Simulation summary

[HISS] monoclinic CdAg2SiSeTe3 (Cm) (remark: doubtful): directionally averaged hole effective mass (harmonic mean) = 0.307 mₑ
[r2SCAN+rVV10] tetragonal Bi2O2Se (101) grown on rhombohedral RbPrSe2 (0001): work of separation W_sep = 0.27 J m-2, shortest distance across the interface = 2.71 Å
[r2SCAN with HSE06 band edges] CaMg3GeN4 (Cm), C on N's site, site 2a at 0.14 0 0.54: luminescence band width at 300 K for capture of an electron by the defect with charge 0 = 0.52 eV
[vdW-DF3-opt2] wolframite InTaO4 (P2/c): directionally averaged hole effective mass (harmonic mean) = 2.050 mₑ
[DFT-r2SCAN] trigonal LiAgB2F8 (P-3m1): Pugh ratio (K/G) = 2.38, v_l = 4.29 km/s, v_t = 2.23 km/s, mean sound speed = 2.49 km/s, Debye temperature T_D = 325 K, minimal lattice thermal conductivity (k_min) = 0.93 W/mK
[r2SCAN-L] HfGa2-type Al2Ti, W substitutional on Ti, 1 in every 8 substituted (remark: doubtful: it includes the strain energy of another functional's geometry): substitution energy = 1.31 eV
[r2SCAN+rVV10] monoclinic LaCaBa2Se4 (P2/m): absorptive part of the interband relative permittivity at 0.5 eV = 0.24, absorptive part of the interband relative permittivity at 0.75 eV = 1.7, absorptive part of the interband relative permittivity at 1 eV = 0.59, absorptive part of the interband relative permittivity at 1.25 eV = 0.40, absorptive part of the interband relative permittivity at 1.5 eV = 0.78, absorptive part of the interband relative permittivity at 2 eV = 0.43
[DFT-r2SCAN] triclinic Ta7AcO19 (P1), temperature: 300: lattice contribution to the thermal conductivity at 300 K, maximized over direction (Boltzmann equation, r2SCAN functional) = 9.47 W/mK, κ_L (avg., isotopically pure, 300 K, r2SCAN-BTE) = 4.57 W/mK, proportion of heat-carrying phonon scattering due to four-phonon interactions in an r2SCAN BTE calculation at 300 K = 7.4 %, phonon MFP at 50% of cumulative κ_L at 300 K from the Boltzmann transport equation with r2SCAN = 15.6 nm, lattice contribution to the thermal conductivity along a at 300 K (Boltzmann transport, r2SCAN functional) = 1.93 W/mK, component of the lattice thermal conductivity tensor along b at 300 K (DFT-r2SCAN, BTE) = 9.47 W/mK
[DFT-r2SCAN] orthorhombic InNi2Sr (Pmma): electric field gradient V_zz at Sr = 1.78 ×10²¹ V/m², η_Q(Sr) = 0.72, magnitude of the Sr quadrupole coupling constant = 13.1 MHz, Sr NQR frequency ν_NQR (highest line) = 2.09 MHz, electric field gradient V_zz at In = -8.59 ×10²¹ V/m², η_Q(In) = 0.90
[DFT-r2SCAN] monoclinic Ba2Ge2Si (C2/m): nearest-neighbour Ge–Si distance = 2.35 Å, nearest-neighbour Ge–Ge distance = 2.54 Å, nearest-neighbour Ba–Ge distance = 3.37 Å
[DFT-r2SCAN] orthorhombic AgPdLa2 (Amm2): real relative permittivity (n² − k²) at 633 nm = -2.9, imaginary part of the dielectric constant at a wavelength of 633 nm = 12
[DFT-r2SCAN] tetragonal PtSmSi (I4_1md): resistivity–mean free path product along the worst axis = 19.6 ×10⁻¹⁶ Ω m²
[DFT-HSE06] monoclinic RhSc2O5 (C2/c): largest atom-resolved magnetic moment = 0.57 Bohr magnetons, net magnetization = 0.00 T, energetic preference for ferromagnetism over the lowest-lying alternative ordering = -3 meV per magnetic atom
[DFT-r2SCAN] Ni2PdGe2 (Immm): electric field gradient V_zz at Ni = 2.34 ×10²¹ V/m², η_Q(Ni) = 0.39, magnitude of the Ni quadrupole coupling constant = 9.15 MHz, Ni NQR frequency ν_NQR (highest line) = 4.69 MHz, electric field gradient V_zz at Pd = 6.77 ×10²¹ V/m², η_Q(Pd) = 0.23
[DFT-r2SCAN] chalcopyrite Ga0.5Al0.5N: cell parameter a = 4.434 Å, length of lattice vector c = 8.877 Å, ρ = 4.747 g/cm3, average nearest-neighbor distance ⟨d_NN⟩ = 1.904 Å, shortest Al–neighbor distance in the first coordination shell = 1.887 Å, largest Al–ligand distance in the first coordination shell = 1.887 Å
[DFT-r2SCAN] Ba2SrTeO6 (C2/m), (11-1) surface, ending in O over SrTeO2, from the bulk band edges: surface electron affinity (EA) = 0.98 eV
[DFT-r2SCAN] monoclinic TaBa3O6 (C2/m) (remark: has imaginary modes): minimum phonon frequency (negative if imaginary) = -121 cm-1
[r2SCAN with spin–orbit coupling] monoclinic AgK6Br5 (C2/m): valence-band spin-splitting energy = 0.00 meV, spin-splitting parameter α of the valence band = 0.00 eV Å, CB spin splitting = 0.00 meV, k-linear conduction-band spin-splitting coefficient = 0.00 eV Å
[DFT-r2SCAN] cubic Ti3GeN (Pm-3m): E_f = -1.02 eV atom⁻¹
[DFT-r2SCAN] ThCr2Si2-type LaCo2Si2 (I4/mmm): bulk resistivity at room temperature = 18.9 μΩ·cm
[DFT-r2SCAN] pyrochlore Sn2Tb2O7, tin-119 Mössbauer spectra: δ_IS (Sn, rel. to CaSnO3 or SnO2) = 0.11 mm/s, Sn quadrupole splitting = -0.77 mm/s, electric field gradient V_zz at Sn = 9.32 ×10²¹ V/m², η_Q(Sn) = 0.00
[HSE06+D3(BJ)] C18H4Cl4As4S4 (P-1), -3% uniaxial strain along [001] (remark: doubtful): directionally averaged hole effective mass (harmonic mean) = 2.341 mₑ
[r2SCAN shifted to the HSE06 gap] monoclinic Sr2Na3SbO6 (C2/m): direct absorption edge (α = 1 μm⁻¹) = 4.44 eV, calculated offset of the absorption onset above the band gap = 0.41 eV, direct absorption edge (α = 10 μm⁻¹) = 5.04 eV, direct absorption coefficient at 589 nm = 0.00 per μm, ideal PCE at 0.5 μm absorber thickness (direct transitions only) = 0.0 %
[WC] tetragonal ordered AlAs0.8Sb0.2 (I-4) (remark: doubtful: it includes the strain energy of another functional's geometry): E_f = -0.38 eV atom⁻¹
[DFT-r2SCAN] Sc2Fe2Ga (Immm): magnetic moment per atom = 0.00 μB per atom
[DFT-r2SCAN] tetragonal PdIr2Ti3 (P4/mmm): Ti-3d N(E_F) per eV per Ti atom = 1.03, Ir-5d N(E_F) per eV per Ir atom = 0.30, Pd-4d N(E_F) per eV per Pd atom = 0.28
[a Pourbaix diagram (r2SCAN, with tabulated energies of ions and oxides)] cubic TiScN2 (Fd-3m), pH: 7: thermodynamic driving force for aqueous decomposition at pH 7 and a potential of 1.23 V = 3.25 eV atom⁻¹, atomic fraction lost to dissolution or gas evolution at pH 7 and 1.23 V (excluding O and H) = 50 %, PBR based on oxygen-containing solid products (pH 7, 1.23 V) = 1.6
[DFT-r2SCAN] orthorhombic RaCO3 (Pnma): 2p orbital population per C atom (occupied states) = 1.4, C 2p-band center vs. VBM (occupied states) = -5.57 eV, 2p orbital population per O atom (occupied states) = 4.9, O 2p-band center vs. VBM (occupied states) = -2.82 eV
[DFT-HSE06] Ag5BiS4 (Immm): calculated energy gap = 0.96 eV
[r2SCAN+rVV10] triclinic SrSbS2F (P-1): mean Bader charge on strontium atoms = 1.65 e, mean Bader charge on antimony atoms = 1.23 e, mean Bader charge on sulfur atoms = -1.01 e, mean Bader charge on fluorine atoms = -0.86 e
[DFT-r2SCAN] orthorhombic Ni3AlBa2Ge4 (C222): E_f = -0.45 eV atom⁻¹
[HSE06+D3] tetragonal CO2 (P4_2/mnm), under an applied pressure of 1 GPa (remark: doubtful: two programs disagree under rVV10): directionally averaged hole effective mass (harmonic mean) = 2.845 mₑ